Simulation summary

formula; symmetry; theory; remark; result
Zn2MnWO6 (zinc manganese tungsten oxide); P2_1/c; r2SCAN+U; -; "ΔE_hull 101 meV/atom; mass per unit volume 7.18 g/cc"
Li2PbThSe4; P2/m; r2SCAN+rVV10; -; "ΔE_hull 39 meV/atom; cohesive energy per atom 4.36 eV per atom; mass per unit volume 6.37 g/cc; formation energy per atom including spin-orbit coupling -1.396 eV per atom"
Ca3BiAs (calcium bismuth arsenide); Pmmn; r2SCAN+rVV10; -; "ΔE_hull 0.0 meV/atom; cohesive energy per atom 3.67 eV per atom; mass per unit volume 4.43 g/cc; formation energy per atom including spin-orbit coupling -1.213 eV per atom"
Sr4N2IBr; R-3m; r2SCAN+rVV10; -; "ΔE_hull 2 meV/atom; cohesive energy per atom 3.99 eV per atom; mass per unit volume 4.79 g/cc; formation energy per atom including spin-orbit coupling -1.451 eV per atom"
Sr10Co2Fe3Mo5O30; P-1; r2SCAN+U; One compound that might be among its lowest competing phases, Sr20CoFe9Mo10O60 (from the Materials Project, space group P-1, with 200 atoms in its primitive cell), went uncalculated, so the energy above the hull may be too low; ΔE_hull 9 meV/atom
Tl2AgBr3Cl; Amm2; r2SCAN+rVV10; -; "ΔE_hull 72 meV/atom; cohesive energy per atom 2.67 eV per atom; mass per unit volume 5.74 g/cc; formation energy per atom including spin-orbit coupling -0.671 eV per atom"
AgZn2GaS4 (silver zinc gallium sulfide); I-42m; r2SCAN; -; "ΔE_hull 10 meV/atom; cohesive energy per atom 3.36 eV per atom; mass per unit volume 4.42 g/cc"
CuZn(SeO3)2; P2_1/c; r2SCAN+U; -; "ΔE_hull 38 meV/atom; mass per unit volume 5.46 g/cc"
Mg3Sn(CO3)4; R32; r2SCAN; -; "ΔE_hull 59 meV/atom; cohesive energy per atom 5.63 eV per atom; mass per unit volume 3.43 g/cc; formation energy per atom including spin-orbit coupling -1.980 eV per atom"
C5H5CuIN3O; C2/c; r2SCAN+rVV10; -; "ΔE_hull 188 meV/atom; cohesive energy per atom 4.75 eV per atom; mass per unit volume 2.70 g/cc; formation energy per atom including spin-orbit coupling -0.178 eV per atom"
FrNa2NbO4; I-42m; r2SCAN; -; "ΔE_hull 58 meV/atom; mass per unit volume 4.78 g/cc; formation energy per atom including spin-orbit coupling -2.338 eV per atom"
mullite-type LaMn2O5; -; r2SCAN+U; -; "ΔE_hull 0.0 meV/atom; mass per unit volume 5.67 g/cc"
LaAsO3; P2_1/m; r2SCAN; -; "ΔE_hull 0.0 meV/atom; cohesive energy per atom 5.73 eV per atom; mass per unit volume 6.13 g/cc"
C6H10CdN4O8S2; P21/c; r2SCAN+rVV10; -; "ΔE_hull 211 meV/atom; cohesive energy per atom 4.44 eV per atom; mass per unit volume 2.32 g/cc"
Na4SrSb2 (sodium strontium antimonide); R-3m; r2SCAN+rVV10; -; "ΔE_hull 29 meV/atom; cohesive energy per atom 2.46 eV per atom; mass per unit volume 3.41 g/cc; formation energy per atom including spin-orbit coupling -0.732 eV per atom"
lithium thioantimonite (Li3SbS3); Pna2_1; r2SCAN; -; "ΔE_hull 0.0 meV/atom; cohesive energy per atom 3.41 eV per atom; mass per unit volume 2.88 g/cc; formation energy per atom including spin-orbit coupling -1.100 eV per atom"